Computed values

We ran DFT (r2SCAN) on V3B2 [P4/mbm, tetragonal] (-0.8% biaxial strain in the (001) plane) and found that its density of states within about 0.2 eV of the Fermi level is 0.324 states/eV per atom, its energy relative to the unstrained cell is 2.441 meV/atom and its mean in-plane stress, positive in tension is -5.064 GPa.
We ran DFT (r2SCAN) on Ca2Mg(CO3)3 [Cc, monoclinic] and found that its bulk modulus is 79 GPa.
When a vanadium dopant on a silicon site neighboring a silicon vacancy in 4H-silicon carbide is calculated with hybrid DFT (HSE06) (remark: V_Si–v_Si(-4) may not be converged; V_Si–v_Si can rearrange into a lower defect; v_Si can rearrange into a lower defect), the binding energy (positive if they attract) (V_Si(-1) + v_Si(-3) → V_Si–v_Si(-4)) is -0.18 eV.
We ran r2SCAN+rVV10 with HSE06 band edges on a Co_V center in shcherbinaite (vanadium pentoxide) (in the growth that favours it most) (remark: further charges may be stable) and found that its formation energy with Fermi level at valence band top (charge -2) is 8.61 eV.
When SrZr2F10 [C2/c, monoclinic] is calculated with DFT (r2SCAN), the electron mass (at 7° from a) is 2.0 m_e and the electron mass (at 7° from the normal to the ab plane) is 4.7 m_e.
When TiNb2Au [P4mm] is calculated with DFT (r2SCAN), the states at Fermi level with spin-orbit coupling is 0.92 per eV per atom.
When an isolated sheet of Ca2MnI6 [R-3, rhombohedral] (2 layers) is calculated with rVV10, the cleavage energy is 0.3 J/m2.
We ran PET-MAD-S 1.6 (machine-learned potential) on Ba2Zn [I4/mcm, tetragonal] and found that its lowest optical phonon at the zone centre (negative if imaginary) is 42.59 cm⁻¹.
We ran r2SCAN with HSE06 band edges on a Ho_Ga center in GaAl3N4 [Pmn21, orthorhombic] (remark: 4f levels left out) and found that its transition level above valence band (+1/0) is 0.32 eV and its transition level below conduction band (+1/0) is 4.64 eV.
We ran r2SCANh on a Se_Ag center in Ag2ZnSnS4 (silver zinc tin sulfide) [I-42m, tetragonal] (1 in 10) (remark: doubtful: the cell isn't fully relaxed) and found that its computed widest gap near the Fermi level is 0.540 eV, its computed gap between filled and empty levels is 0.540 eV, its net spin moment of the cell is 1 μB and its largest spin moment on one atom is 0.181 μB.
When unstrained Ta2O5 (Pmmm) is measured, the volume is 12.73 Å³/atom (diffraction). When Ta2O5 (tantalum pentoxide) [Pmmn, orthorhombic] (-1% biaxial strain in the (001) plane) is calculated with DFT (r2SCAN), the volume is 14 Å³/atom.
When Ba2Fe4CP3 [Amm2, orthorhombic] is calculated with DFT (r2SCAN), the elastic constant (C44) is 39.4 GPa, the elastic constant (C55) is 38.6 GPa and the elastic constant (C66) is 66.5 GPa.
When Pb2MgTeO8 [Cmmm, orthorhombic] is calculated with DFT (r2SCAN), the electron effective mass is 0.20 m_e.
When NdSb2 (neodymium diantimonide) [Cmce, orthorhombic] is calculated with r2SCAN+rVV10, the formation energy is -1.0 eV/atom.
When Ti8FeCo2 [C2/m, monoclinic] is calculated with DFT (r2SCAN), the states at the Fermi level is 0.59 per eV per atom.
We ran r2SCAN+rVV10 on BaSrTeSe [R3m] (at 600 K) and found that its frequency below which heat is carried (50%) is 49 cm-1 and its frequency below which heat is carried (90%) is 95 cm-1.
When ZrTiMoO6 [Pc] is calculated with r2SCAN+U, the bulk over shear modulus is 2.23, the longitudinal sound speed is 8.26 km/s, the transverse sound speed is 4.38 km/s, the mean sound speed is 4.89 km/s, the Debye temperature is 642 K and the minimum lattice thermal conductivity is 1.8 W/(m K).
When Na3ScSb2Se6 [C2/m, monoclinic] is calculated with r2SCAN+rVV10, the energy above hull is 16 meV/atom, the cohesive energy is 3.55 eV/atom, the density is 4.70 g/cm³ and the formation energy with spin-orbit coupling is -1.095 eV/atom.
We ran DFT (r2SCAN) on PdZn4 [Cmmm, orthorhombic] and found that its resistivity times mean free path along worst axis is 11.3 ×10⁻¹⁶ Ω m².
We ran r2SCAN+rVV10 on SnO2(100) (rutile type) covered by Ru(0001) (remark: the interface didn't stay intact; this method failed a lab check: a work of adhesion's change between two substrates) and found that its work of separation is 2.13 J/m², its work of adhesion (at most twice the metal's surface energy) is 2.13 J/m² and its contact angle is 110 degrees.
When the Ba4InO(010) surface [Cmcm, orthorhombic] (terminated by half a plane of Ba over Ba) is calculated with r2SCAN+rVV10, the tensile surface stress averaged over directions is 0.5 N/m.
We ran r2SCAN+U on AuV2O6 [P-1, triclinic] and found that its density is 4.92 g/cm³.
We ran DFT (r2SCAN) on Hf3Co2Pd [P4/mmm] and found that its mean Bader charge (Hf) is 1.41 e, its mean Bader charge (Co) is -1.37 e and its mean Bader charge (Pd) is -1.49 e.
We ran DFT (r2SCAN) on Ta5Ni [C2/m, monoclinic] and found that its unscreened plasma energy of free electrons is 4.78 eV, its least unscreened plasma energy over polarisations is 3.68 eV, its lowest plasmon is 21.47 eV, its plasmonic quality −ε1/ε2 at 633 nm is 0.32, its sunlight absorbed by an opaque piece is 34 % and its daylight through a 10 nm film is 18 %.